SiH₂S₃ (space group Cmc2₁, #36) by r²SCANh => calculated Eg^dir 4.32 eV, mass per unit volume 1.80 g/cc, energy above the convex hull of competing phases 20 meV atom⁻¹
PbO (space group R3m) by HSE => calculated Eg^dir 1.31 eV, mass per unit volume 9.54 g/cc, energy above the convex hull of competing phases 242 meV atom⁻¹; vs measured: PbO (P4/nmm): smallest direct gap 2.84 eV (300 K, optical absorption); PbO (litharge (tetragonal), P4/nmm): density 9.35 g/cm³
rock salt LaAs by r²SCAN => calculated Eg^dir 0.39 eV
KMg₂InCl₆ (space group P2₁/m, #11) by HSE06+D3 => calculated Eg^dir 4.46 eV, mass per unit volume 2.97 g/cc, energy above the convex hull of competing phases 21 meV atom⁻¹
tetragonal LaOF (space group P4/nmm, #129) by HSE => calculated Eg^dir 6.45 eV
LiBI4 (space group I-4) by HSE => calculated Eg^dir 4.15 eV
SrCu₂S₂ (space group Fmmm, #69) by r²SCAN => calculated Eg^dir 1.16 eV
HgWO₄ (space group C2/c, #15) by r²SCAN => calculated Eg^dir 3.03 eV
KSbSe₂ (space group Pm, #6) by HSE => calculated Eg^dir 0.72 eV
CaSbF7 (space group P42/m) by HSE => calculated Eg^dir 6.45 eV
TlCl (space group R-3m) by HSE06+D3 => calculated Eg^dir 4.55 eV; vs measured: TlCl (Pm-3m): smallest direct gap 3.42 eV
LiAlGeO₄ (space group P6₄22, #181) by HSE => calculated Eg^dir 5.90 eV